Simulation summary

Sc₆YGaN₈ (scandium yttrium gallium nitride) (C2) by DFT-PBEsol → computed smallest direct gap 0.210 eV
BaIn₂O₄ (barium indium oxide) (P2₁/m), (100)-plane biaxial strain: -1.6% by TPSSh → computed smallest direct gap 3.502 eV [expt.: unstrained BaIn2O4 (monoclinic, P21/c): band gap 2.8 eV (powder, diffuse reflectance)]
Zn₃InAlSe₆ (zinc indium aluminum selenide) (R3) by DFT-HSE06 → computed smallest direct gap 2.315 eV, directionally averaged hole effective mass (harmonic mean) 0.522 m_e
Cd₂HgZn₂Se₅ (cadmium mercury zinc selenide) (R3m) by GAM (remark: doubtful: the gap is so narrow that the bands may be crossed or inverted) → computed smallest direct gap 0.124 eV
scandium(III) telluride(112̄0) (R3̄), 3.5 Å thick film by DFT-HSE06 → computed smallest direct gap 1.624 eV
calcium metavanadate (C2/m), ε_biax = +2.4% in the (001) plane, all other strains zero by AK13 → computed smallest direct gap 3.094 eV
ZrSn₃S₇Se (R3m), constrained to the TiSn₃S₇Se lattice by HSE12 → computed smallest direct gap 1.633 eV
titanium disulfide (C2/m) by DFT-r2SCAN → computed smallest direct gap 0.440 eV
Rb₂I₂BrCl (Cm), [001]–[010] shear strain: +2.25% by DFT-r2SCAN → computed smallest direct gap 2.305 eV
Sr₂ThLi₂Te₅ (strontium thorium lithium telluride) (C2/m) by DFT-r2SCAN → computed smallest direct gap 1.468 eV
Na₃LiSe₄ (sodium lithium selenide) (Amm2) by DFT-HSE06 → computed smallest direct gap 2.412 eV
HfTiS₂Se₂ (P3m1) by rVV10 (remark: doubtful: the gap is so narrow that the bands may be crossed or inverted) → computed smallest direct gap 0.199 eV
PbZnS₂ (lead zinc sulfide) (Pmn2₁) by HSEsol → computed smallest direct gap 1.665 eV
Mg₄Pb₄Te₃SSe₄ (P1) by DFT-r2SCAN → computed smallest direct gap 0.993 eV
Hg2Cd4S3Se3 (P3m1) by sX-LDA → computed smallest direct gap 0.719 eV
rhombohedral LaAlO3 (R-3c), +4.5% shear strain between [0001] and [11-20] by HSE12s → computed smallest direct gap 5.152 eV, median energy of optical transitions 10.94 eV [expt.: unstrained LaAlO3 (R-3c): band gap 5.6 eV (single crystal, optical measurement)]
Sc₂VAsO₈ (I4̄) by DSH → computed smallest direct gap 5.454 eV
COTe (R3m), uniaxially strained by +2% along [112̄0] by HSE06+D3 → computed smallest direct gap 4.154 eV, E_strain 0.062 meV atom⁻¹, uniaxial tensile stress (negative in compression) 0.097 GPa
NaBaTiBiO₆ (F4̄3m), (001)-plane biaxial strain: -0.5% by DD-RSH-CAM → computed smallest direct gap 3.275 eV
Mg2CdZnTe4 (P-4m2), +3% biaxial strain in the (110) plane, other dimensions held by WC → computed smallest direct gap 1.254 eV
SrO₄Br₂ (Ccce), constrained to the SrO₄Cl₂ lattice by HSE06+D3 → computed smallest direct gap 3.462 eV
AsSeF (P2₁) by rVV10 → computed smallest direct gap 1.489 eV
chalcopyrite CdSnP2 (I-42d), +1.5% shear strain between [110] and [001] by HISS → computed smallest direct gap 1.644 eV, E_strain 0.859 meV atom⁻¹, stress in shear 0.733 GPa [expt.: unstrained CdSnP2 (chalcopyrite, I-42d): band gap 1.15 eV]
Hg₂Be₂SSe₃ (P3m1) by DFT-HSE06 → computed smallest direct gap 0.924 eV
Cs2AgRhF6 (Fm-3m) by DD-r2SCANH → computed smallest direct gap 5.849 eV
Si₇Ge₉ (P3m1), uniaxial [0001] strain of +2.4%, laterally clamped by HISS → computed smallest direct gap 1.422 eV, E_strain 7.983 meV atom⁻¹, uniaxial tensile stress (negative in compression) 4.915 GPa
MgAgAlTe₃ (magnesium silver aluminum telluride) (Cm) by DFT-HSE06 → computed smallest direct gap 1.643 eV
Mg₄Mo₃WN₈ (magnesium molybdenum tungsten nitride) (Imm2), (001)-plane biaxial strain: -3% by evGW0@r2SCAN → computed smallest direct gap 2.000 eV
Mg5CdZn2O8 (P4/mmm), at 5 GPa by GW (G₀W₀@r2SCAN) → computed smallest direct gap 5.062 eV
KAuS (Pnma) by DFT-HSE06 → computed smallest direct gap 3.055 eV
CaInAlSe₄ (calcium indium aluminum selenide) (I4̄) by CAM-B3LYP → computed smallest direct gap 5.931 eV
C₅H₁₀N₂O₅ (C2/c), at 1 gigapascals by vdW-DF2 → computed smallest direct gap 4.678 eV